crystal  symmetry  experiment  theory  result
Zr3NiCu2  Cmmm  -  r2SCAN meta-GGA  shear modulus 33.9 GPa; Young's modulus 93.6 GPa; Poisson ratio 0.38; density 7.49 g/cm³; hydrostatic bulk modulus 128 GPa
AlRu5Ti4  P4/mmm, no. 123  -  r2SCAN meta-GGA  shear modulus 118 GPa; Young's modulus 301 GPa; Poisson ratio 0.28; density 8.46 g/cm³; hydrostatic bulk modulus 228 GPa; universal anisotropy index 0.33
Mg3Pb3Sc2  P6_3/mcm, no. 193  -  r2SCAN meta-GGA  shear modulus 28 GPa; Young's modulus 72 GPa
C5Y8  C2/m, no. 12  -  r2SCAN meta-GGA  shear modulus 35.9 GPa; Young's modulus 93.4 GPa; Poisson ratio 0.30; density 4.71 g/cm³; hydrostatic bulk modulus 77.7 GPa; universal anisotropy index 1.6
CaGePt  Pnma, no. 62  -  DFT (PBEsol)  shear modulus 39 GPa; Young's modulus 103 GPa
CaV2(P2O7)2  P-1  -  r2SCAN+U  shear modulus 48.6 GPa; Young's modulus 122 GPa; Poisson ratio 0.25; density 3.21 g/cm³; hydrostatic bulk modulus 72.7 GPa; universal anisotropy index 1.6
Co4Pd5  I4/mmm, no. 139  -  r2SCAN meta-GGA  shear modulus 70 GPa; Young's modulus 185 GPa
cubic EuO3Ti  -  Young's modulus = 280 GPa (from the resonant ultrasound elastic moduli of Li et al.), density = 6.952 g/cm³ (perovskite type, X-ray cell volume), bulk modulus = 180.9 GPa (cubic perovskite, powder, 300 K, high-pressure x-ray diffraction)  r2SCAN meta-GGA  shear modulus 114 GPa; Young's modulus 287 GPa; Poisson ratio 0.26; density 6.94 g/cm³; hydrostatic bulk modulus 196 GPa; universal anisotropy index 0.04